Computed values

* ordered TcSe0.5S1.5 in #2: r2SCAN+rVV10 main component Vzz of the EFG tensor at Se -10.8 ×10²¹ V/m², Se-site field-gradient asymmetry parameter 0.29
* CoRh2Ir9 in P4/mmm: r2SCAN nearest-neighbour bond length d(Co–Ir) 2.68 angstrom, minimum Ir–Ir interatomic distance 2.68 angstrom, nearest-neighbour bond length d(Rh–Ir) 2.70 angstrom
* Zr2Cu2O5 in #2, no spin: r2SCAN density ρ 5.36 g/cm^3, E_coh 6.29 eV per atom
* Zn2HgSnTe2Se2 in #1: DD-RSH-CAM calculated minimum direct band gap 1.974 eV
* MgAg2GeS4 in P-42m: r2SCAN calculated electronic band gap 0.93 eV
* Ta4WMn5 in P4/mmm: r2SCAN avg. Bader charge (Ta) 0.76 e, avg. Bader charge (W) 0.04 e, avg. Bader charge (Mn) -0.62 e
* rhombohedral SmOF, Mg at the Sm position, growth conditions most conducive to defect formation: r2SCAN with HSE06 band edges (remark: further charges may be stable) formation energy in the 0 charge state with the Fermi level at the valence band maximum 2.48 eV, formation energy in the -1 charge state with the Fermi level at the valence band maximum 3.90 eV
* melt-quenched amorphous 77.3SiO2·17.2Al2O3·5.5La2O3: a learned potential density ρ 2.719 g/cm^3, total atomic number density 69.035 atoms/nm³, mean cation coordination number 4.300
* Ir5MoZr6 in #65: r2SCAN cell volume per atom 17.9 Å³ per atom
* CuPd2V in #123: PBEsol cell volume per atom 13.3 Å³ per atom
* MoThB4 in #65: r2SCAN local magnetic moment on Mo 0.21 μ_B
* Pt2Ba6Se in #146: r2SCAN (remark: metallic, and in good metals electrons carry most of the heat) Pugh's ratio B/G 2.15, longitudinal acoustic velocity 2.44 km s⁻¹, transverse wave speed cT 1.31 km s⁻¹, mean sound velocity vm 1.46 km s⁻¹, T_Debye 121 K, minimum phonon thermal conductivity 0.22 W/mK
* Rh2La2Ge in #15: r2SCAN C11 122 GPa, C12 84.2 GPa, C13 67.5 GPa, C22 124 GPa, C23 87.5 GPa, C33 129 GPa
* ZnCu2GeSe2S2 in #31: HSE06+D3 calculated electronic band gap 1.67 eV [measured: ZnCu2GeSe2S2 (alloy, I-4): band gap = 1.69 eV (film, external quantum efficiency edge)]
* Cr7P6O24 in #2, double counting: following, kelvin: 600: r2SCAN+DMFT at 600 K, paramagnetic DMFT spectral gap in the paramagnetic state 2.1 eV, maximum persistent local magnetic moment along one axis in the paramagnetic state (DMFT) 3.92 μ_B, maximum root-mean-square z component of the instantaneous local moment in DMFT 3.96 μ_B
* Zn3K2O4 in #15: r2SCAN mean onsite force constant of the potassium atoms 48 N/m, mean onsite force constant of the zinc atoms 177 N/m, mean onsite force constant of the oxygen atoms 160 N/m
* ordered Cd0.25Zn0.75Se in #115: r2SCAN+rVV10 and r2SCAN max. thickness-shear k² 0.6 %, maximum clamped-film piezoelectric constant e31,f 0.14 C/m², maximum thin-film energy harvesting figure of merit 0.2 GPa
* TlRbSe3 in #36: r2SCAN+rVV10 shifted to the HSE06 gap calculated absorption onset relative to the band gap 0.15 eV, direct absorption edge (α = 10 μm⁻¹) 1.86 eV, direct absorption coefficient at 589 nm 13 per μm, ideal solar cell efficiency for a 0.5 μm thick absorber with direct absorption only 28.4 %
* Mn2Rb3I2Cl5 in #139: r2SCAN+U+rVV10 energy above the convex hull 0.0 meV/atom, density ρ 3.68 g/cm^3, formation enthalpy with spin-orbit coupling -1.806 eV per atom
* GeSi2S6 in #15: r2SCAN effective mass of holes at 3° to the bc-plane normal 0.80 m_0, mh* along b 0.95 m_0, hole effective mass at 3° from the c axis 4.1 m_0
* Pb4Zn2SnTe7 in R3m: MACE-MPA-0 (machine-learned potential) E_f -0.33 eV per atom
* Cu2S3O12 in #15: r2SCAN energy above the convex hull 94 meV/atom, E_coh 4.04 eV per atom, density ρ 3.23 g/cm^3
* MnZnY2O6 in #14: r2SCAN+U modulus of rigidity (G) 83.2 GPa, tensile modulus 218 GPa, transverse contraction ratio 0.31, density ρ 5.95 g/cm^3, hydrostatic bulk modulus 189 GPa, elastic anisotropy (universal index) 0.19
* Ga3Pd4Sr2 in #64: r2SCAN mean Sr Bader volume 17.6 Å^3, mean Pd Bader volume 22.0 Å^3, mean Ga Bader volume 16.6 Å^3
* amorphous Co78B22: r2SCAN (remark: a learned potential made the glass) density ρ 8.320 g/cm^3, average CN 12.225, mean bond distance 2.394 angstrom, formation energy E_f 0.029 eV per atom
* ordered Ga0.125Al0.875Sb0.5As0.5 in #25: r2SCAN orientationally averaged effective hole mass (harmonic average) 0.204 m_0, mixing energy relative to GaAl7As8 and GaAl7Sb8 in the Pmm2 structure 39.49 meV/atom
* Ti5Te4 in #87: r2SCAN modulus of rigidity (G) 28 GPa, tensile modulus 69 GPa
* GaZnAgSe3 in #8: HSE06 calculated minimum direct energy gap 1.14 eV, calculated E_gap with SO coupling 1.09 eV
* Y8P3SeS4 in #166: r2SCAN interband part of Im ε(ω) at a photon energy of 0.5 eV 41, interband part of Im ε(ω) at a photon energy of 0.75 eV 14, interband part of Im ε(ω) at a photon energy of 1 eV 5.5, interband part of Im ε(ω) at a photon energy of 1.25 eV 2.5, interband part of Im ε(ω) at a photon energy of 1.5 eV 1.5, interband part of Im ε(ω) at a photon energy of 2 eV 0.94
* HgCd5STe5 in #156: r2SCAN minimum optical phonon frequency ω_min at the Γ point (imaginary modes negative) 16.73 cm^-1
* FeMnNi2 in #47: PBEsol (remark: doubtful) E_f -0.05 eV per atom
* MoKTeO6 in #163: r2SCAN electron effective mass m* 1.70 m_0